Benchmark for 3R-AgInO2

Direct gap: calculated: mBJ 2.26 eV; optB86b-vdW 0.99 eV; LAK, on the r2SCAN structure 1.78 eV; PBE 0.91 eV; GW (G0W0@r2SCAN) 2.52 eV; PBE0 3.26 eV; revPBE+D3 1.02 eV; HSE06 2.54 eV; r2SCAN0 3.67 eV; r2SCAN 1.49 eV; LDA 1.02 eV; GW (G0W0@PBE) 1.97 eV; r2SCAN+D3(BJ) 1.56 eV; LC-ωPBE, on the r2SCAN structure 7.97 eV | experiment: 3.0 eV (smallest direct gap, 3-layer polytype, powder, diffuse reflectance)
Volume: calculated: PBEsol 14.63 Å³/atom; HSE06+D3 14.38 Å³/atom; PBE 15.36 Å³/atom; TPSS 15.1 Å³/atom; PET-OMAD-S+D3(BJ) (machine-learned potential) 14.35 Å³/atom; PET-OMat-S+D3(BJ) (machine-learned potential) 14.99 Å³/atom; HSE06 14.81 Å³/atom; LDA 14.19 Å³/atom; MS2 14.68 Å³/atom; revPBE 15.73 Å³/atom; AFQMC on the volume (with the RPA's size correction) 14.73 Å³/atom; r2SCAN 14.81 Å³/atom; PBE0 14.79 Å³/atom; WC 14.92 Å³/atom | experiment: 14.63 Å³/atom (diffraction)
Band gap: calculated: GW (G0W0@HSE06) 2.13 eV; GW (G0W0@PBE) 1.30 eV; LDA 0.29 eV; HSE06 1.63 eV; BLYP 0.21 eV; PBE+D3(BJ) 0.22 eV; PBE 0.22 eV; PBE0, on the r2SCAN structure 2.32 eV; HSE06+D3 1.70 eV; HSE06@PBE 1.52 eV; PBE0 2.33 eV; AM05 0.28 eV; SCAN 0.65 eV; r2SCAN 0.73 eV | experiment: 2.1 eV (3-layer polytype, powder, diffuse reflectance); 1.92 eV (α, delafossite); 1.9 eV (α, delafossite)